Task: estimate the r²SCAN result for TlGaMo2O8 [P-3m1].
Answer: hull distance 6 meV/atom, atomisation energy per atom 5.22 eV atom⁻¹, theoretical density 4.85 g/cm^3 and formation energy with SOC -1.961 eV atom⁻¹

Q: What does r²SCAN give for Rh4Zn3Ge [I4/mmm]?
A: The V/N is 13.3 Å3/atom.

Task: estimate the r²SCAN+U+rVV10 result for TlVF2 [R-3m].
Answer: free-carrier plasma energy without interband screening 5.51 eV, energy of the lowest-lying plasmon 4.79 eV, optical transparency window width ΔE above the plasmon 0.00 eV, plasmonic FOM (−Re ε/Im ε) at 633 nm 1.5 and absorptance averaged over the solar spectrum in the opaque limit 39 %

Task: estimate the r²SCAN+rVV10 result for the cubic aluminum arsenide (110)/tetragonal InGaP2 (100) [zincblende (110)] heterointerface, coincidence cell 3 (remark: this method missed its lab check).
Answer: valence-band edge of the film above that of the substrate -0.22 eV and conduction-band edge of the film above that of the substrate 0.07 eV

Task: estimate the r²SCAN + SOC result for NaV2SbO8 [C2/m].
Answer: spin-orbit-induced spin splitting in the valence band 0.00 meV, coefficient α of the SOC-induced valence-band spin splitting 0.00 eV Å, conduction-band spin splitting 0.00 meV and linear spin-splitting coefficient of the conduction band 0.00 eV Å

Task: estimate the r²SCAN result for BaCuF5 [C2/m].
Answer: electron effective mass mn* (density of states) 8.8 mₑ, Nc at 300 K 6.5e+20 cm^-3, energy separation to the next conduction band of the same spin 0.91 eV, hole effective mass mh* 14 mₑ, hole DOS mass mdh 17 mₑ and effective DOS Nv (T = 300 K) 1.7e+21 cm^-3

Task: estimate the LDA result for RhNiCuGa [F-43m].
Answer: calculated electronic band gap 0.00 eV

Task: estimate the r²SCAN result for Sr2Bi3RuO12 [C2].
Answer: V/N 15.5 Å3/atom

Task: estimate the r²SCAN result for MgWNi6 [P4/mmm].
Answer: zz component of the Mg electric-field-gradient tensor in its principal axis system 0.17 ×10²¹ V/m², asymmetry parameter of the electric field gradient at Mg 0.00, magnitude of the Mg quadrupole coupling constant 0.817 MHz, highest nuclear quadrupole resonance frequency of magnesium 0.245 MHz, zz component of the W electric-field-gradient tensor in its principal axis system 1.26 ×10²¹ V/m² and asymmetry parameter of the electric field gradient at W 0.00

Q: What does r²SCAN give for RbAgC2 [P4/mmm]?
A: The electron effective mass in the ab plane is 1.0 mₑ and the conduction-band effective mass along c is 0.35 mₑ.

Q: What does r²SCAN+rVV10 give for 3C-Ag (100) on top of sodalite-type tetracalcium trialuminate (100), coincidence cell 2 (remark: this method failed a lab check: work of separation)?
A: The work of separation is 0.553 J m-2.

Q: What does r²SCAN+rVV10 give for Bi2IrO7 [C2/m]?
A: The calculated electronic band gap is 0.00 eV.

Q: What does r²SCAN+U give for Ca2CuRh3O8 [Cm]?
A: The hull distance is 69 meV/atom and the theoretical density is 5.44 g/cm^3.

Q: What does r²SCAN+rVV10 give for melt-quenched amorphous Ga20Si34Te30Se16 (at.%) (remark: a learned potential made the glass)?
A: The harmonic specific heat at 500 K is 0.323 kJ/(kg K) and the harmonic specific heat at 600 K is 0.327 kJ/(kg K).

Task: estimate the r²SCAN with HSE06 band edges result for a vacancy on the sulfur sublattice in Cu10Te4S13 [Cm] (site 4b at 0.37 0.37 0.52, in the growth that favours it most) (remark: further charges may be stable).
Answer: formation energy with the Fermi level at midgap 0.95 eV

Task: estimate the r²SCAN result for V3W [P4/mmm].
Answer: worst-axis ρ0λ 7.90 ×10⁻¹⁶ Ω m²

Task: estimate the HSE result for HfPd [P4/nmm].
Answer: calculated electronic band gap 0.00 eV

Q: What does r²SCAN with HSE06 band edges give for a Co3Ru electrode on a-SiO2 (remark: a learned potential made the glass; doubtful)?
A: The p-SBH is 4.982 eV.

Task: estimate the GGA-PBEsol result for chalcopyrite AgGaS2 [I-42d] (+1.5% uniaxial strain along [001], other dimensions held) (remark: without LO-TO splitting).
Answer: top zone-centre optical mode 344 cm-1
In experiments on unstrained AgGaS2 (I-42d), the highest zone-centre phonon is 368 cm⁻¹ (a transverse E mode).

Q: What does HSE12 give for the Sn2HgBi2 (001) surface [P-1] (11.5 Å film)?
A: The DOS near EF (about ±0.2 eV) is 0.450 states/eV per atom.

Q: What does r²SCAN give for GaBi [I4/m]?
A: The theoretical density is 8.856 g/cm^3, the nearest-neighbor distance averaged over all atoms is 2.906 Å, the a-axis lattice constant is 11.36 Å, the c-axis length is 3.238 Å and the ⟨dNN⟩ (Ga site, 9-fold coordination) is 3.042 Å.

Q: What does r²SCAN with HSE06 band edges give for a vacancy on the scandium sublattice in YScO3 [Ibca] (site 8b at 0.25 0.25 0.25) (remark: further charges may be stable)?
A: The PL band width W(300 K) for electron capture by the -2 state is 0.66 eV.

Task: estimate the r²SCAN result for RbLiCrO4 [P31c].
Answer: compression modulus 33 GPa

Task: estimate the r²SCAN+rVV10 result for titanium dioxide (100) (P4_2/mnm) on top of wurtzite-derived Mg2PN3 (100).
Answer: work of separation 0.850 J m-2, shortest film–substrate distance 2.08 Å and interface dipole (ID) 1.97 eV

Q: What does r²SCAN+U give for ScV5O14 [P4/n]?
A: The net spin moment is 0.00 μB/atom.

Q: What does r²SCAN+rVV10 give for TbSeI [Pmmn] (remark: 4f levels left out)?
A: The hull distance is 0.0 meV/atom, the theoretical density is 5.73 g/cm^3 and the formation energy with SOC is -1.935 eV atom⁻¹.

Q: What does optB86b-vdW give for Y2PtZn [P4/mmm]?
A: The V/N is 21.5 Å3/atom.

Task: estimate the r²SCAN result for ErAgSi [P-62m].
Answer: heat of formation -0.64 eV atom⁻¹

Q: What does r²SCAN give for the Y3Mg5 (110) surface [Cmmm] (top layer YMg, then YMg and YMg)?
A: The vacuum work function is 3.08 eV.

Task: estimate the r²SCAN+rVV10 result for hexagonal zinc (0001) on top of orthorhombic yttrium fluoride (010).
Answer: shortest film–substrate distance 2.66 Å and interface dipole (ID) 0.36 eV

Task: estimate the DD-r²SCANH result for InNbO4 [P2/c] (+1.6% uniaxial strain along [100]).
Answer: calculated electronic band gap 5.32 eV

Task: estimate the r²SCAN + SOC result for Sr2ZnHfS5 [Cmc2_1].
Answer: undoped electrical conductivity over relaxation time along the a axis at 900 K 0.0037 ×10¹⁸ per Ω m s, conductivity-to-relaxation-time ratio (undoped, b direction, 900 K) 0.00028 ×10¹⁸ per Ω m s and intrinsic c-axis conductivity per unit relaxation time (σc/τ) at T = 900 K 0.0011 ×10¹⁸ per Ω m s